At the r²SCAN level, NbW₂Mo₅ [I4/mmm] shows a density of states at the Fermi level with spin-orbit coupling of 0.47 per eV per atom.

According to r2SCAN+rVV10 with HSE06 band edges, orthorhombic gold(III) oxide (110)/monoclinic barium dititanate (101̄) has an Ev(Au₂O₃) - Ev(BaTi₂O₅) of 0.585 eV and an Ec(Au₂O₃) - Ec(BaTi₂O₅) of -0.485 eV.

According to r2SCAN+SOC, the (100) surface of Sr₂Pd₂Ag [P4/mbm] (14.8 Å film) has a work function of 2.3 eV.

At the r2SCAN with HSE06 band edges level, Asᵢ in β-Si₃N₄ (remark: further charges may be stable) shows a zero-phonon line for electron capture in charge state +1 of 2.91 eV and a mean phonon energy of the q → q − 1 electron-capture transition with q = +1 of 67 meV.

At the HISS level, L12 ZrAl₃ shows a lowest zone-center optical phonon frequency (negative if imaginary) of 227.6 1/cm.

At the r²SCAN level, LiPd₂Pb [Fm3̄m] shows a ⟨V_Bader⟩(Li) of 3.4 Å³, a ⟨V_Bader⟩(Pd) of 21.1 Å³ and a ⟨V_Bader⟩(Pb) of 20.9 Å³.

According to r²SCAN, the (011) surface of Ru6ZnSi5 [Immm] (ending in half a plane of Zn over Ru) has a surface formation energy of 2.3 J/m2.

At the r²SCAN level, ruthenium containing dissolved hafnium at 550 kelvin shows a segregation free energy at grain boundaries (ΔF_seg) of -0.532 eV, a lowest site segregation energy ΔE_seg of -0.791 eV and a misfit volume ΔV of 6.282 Å³.

At the r²SCAN level, Lu2Ge2O7 [C2/m] shows a n(Ge 4p) per atom summed over filled states of 1.0, a Ge 4p-band center vs. VBM (occupied states) of -3.83 eV, a n(O 2p) per atom summed over filled states of 5.0 and an O 2p-band center vs. VBM (occupied states) of -2.02 eV.

At the r²SCAN level, MgMoPt₂ [P4/mmm] shows a principal EFG component Vzz at the Mg site of -0.59 ×10²¹ V/m², a ηQ(Mg) of 0.00, a Mg quadrupolar coupling constant CQ (absolute value) of 2.83 MHz and a highest zero-field quadrupole resonance frequency of the Mg nuclei of 0.848 MHz.

At the r2SCAN+rVV10 level, KCuCl₂ [R3̄m] shows a mean atomic volume of 34 Å3/atom.

At the r2SCAN+rVV10 with HSE06 band edges level, La4N2Se3 [C2/c] shows a p-type doping limit above the VBM of 0.84 eV and an n-type pinning energy below the conduction band minimum of -0.80 eV.

According to a hybrid's calculation of manganese's light (HSE06 ΔSCF on r2SCAN+U's structure, scaled to measurement), leiteite (ZnAs₂O₄) has a luminescence energy of divalent manganese of 2.151 eV.

At the r2SCAN+rVV10 with HSE06 band edges level, Mg on Cu's site in Cu2SiTe3 [Cc] (site 4a at 0 0.09 0) shows a (+/0) thermodynamic transition level above the valence band edge of 0.84 eV and a (+/0) thermodynamic transition level below the conduction band edge of 0.03 eV.

According to r²SCAN, YAuIn5 [P4/mmm] has a ρ × λ (worst axis) of 18.1 ×10⁻¹⁶ Ω m².

At the r²SCAN level, MoZn₇ [Fm3̄m] shows a ħω_p (intraband, unscreened) of 4.39 eV, a position of the lowest plasmon resonance of 13.60 eV, a solar absorptance of an opaque sample of 44 %, a daylight transmission at 10 nm thickness of 20 % and a mean imaginary part of the interband dielectric function from 800 to 2500 nm of 36.